DFT results

Q: What does PET-OMat-S (machine-learned potential) give for CaMgAl (P-62m)?
A: The atomic volume is 26 Å³/atom.

Q: What does r²SCAN give for MgAg8 (I4/mmm)?
A: The atomic volume is 17 Å³/atom.

Q: What does r²SCAN give for ordered Cs0.75Li0.25Sn (Cmcm)?
A: The atomic volume is 42 Å³/atom.

Task: estimate the vdW-DF2 result for Nb4Ni (Fmmm).
Answer: atomic volume 18 Å³/atom

Task: estimate the LDA result for CaSb2O6 (C2/m).
Answer: atomic volume 14 Å³/atom
In the lab, CaSb2O6 (P-31m) shows a volume of 13.27 Å³/atom (294 K, diffraction).

Task: estimate the HSE06 result for Al3As2Sb (Immm).
Answer: atomic volume 20 Å³/atom

Q: What does LDA give for Li3TeF (Pm-3m)?
A: The atomic volume is 14 Å³/atom.

Task: estimate the PET-OMat-S (machine-learned potential) result for Au7Cu (Fm-3m).
Answer: atomic volume 17 Å³/atom

Q: What does PBEsol give for rhombohedral BaTiO3 (R3m) (+1.6% equibiaxial strain in (11-20))?
A: The atomic volume is 13 Å³/atom.
As measured, unstrained BaTiO3 (R3m) has a volume of 12.84 Å³/atom (diffraction).

Task: estimate the r²SCAN result for ScFe3Co8Ga4 (R-3m).
Answer: atomic volume 12 Å³/atom

Q: What does r²SCAN give for MgBe8C3N2 (P-3m1)?
A: The atomic volume is 7 Å³/atom.

Task: estimate the r2SCAN+rVV10 result for NpBr3F (Ima2).
Answer: atomic volume 28 Å³/atom

Q: What does r2SCAN+rVV10 give for anatase TiO2?
A: The atomic volume is 11 Å³/atom.
In experiments on TiO2 (I41/amd), the volume is 12.01 Å³/atom (diffraction).

Task: estimate the PET-MAD-S 1.6 (machine-learned potential) result for Na4Cd4As3P (P-43m).
Answer: atomic volume 23 Å³/atom

Task: estimate the r²SCAN result for Nb2PtNi (P4/mmm).
Answer: atomic volume 15 Å³/atom

Q: What does r²SCAN give for FeCo5In2N2 (I4/mmm)?
A: The atomic volume is 11 Å³/atom.

Task: estimate the r2SCAN+rVV10 result for Zr6PbTe (Pm-3).
Answer: atomic volume 22 Å³/atom

Q: What does r2SCAN+rVV10 give for Au4InSn2Sb (I4/mmm)?
A: The atomic volume is 23 Å³/atom.

Q: What does r2SCAN+rVV10 give for Ag14Mn2Te9 (P-1)?
A: The atomic volume is 25 Å³/atom.

Task: estimate the r²SCAN result for GaPOSeS2 (P1).
Answer: atomic volume 22 Å³/atom

Q: What does PBEsol give for NaRuBiSbO6 (R3)?
A: The atomic volume is 13 Å³/atom.

Q: What does r²SCAN give for Ta4Ru5Sn (P4/mmm)?
A: The atomic volume is 16 Å³/atom.

Task: estimate the r2SCAN+rVV10 result for C12H10Cl2N6S2Zn (C2/c).
Answer: atomic volume 11 Å³/atom

Q: What does vdW-DF-cx give for Ni3Sb (Pm-3m)?
A: The atomic volume is 13 Å³/atom.
In experiments on Ni3Sb (Pmmn), the volume is 13.02 Å³/atom (diffraction).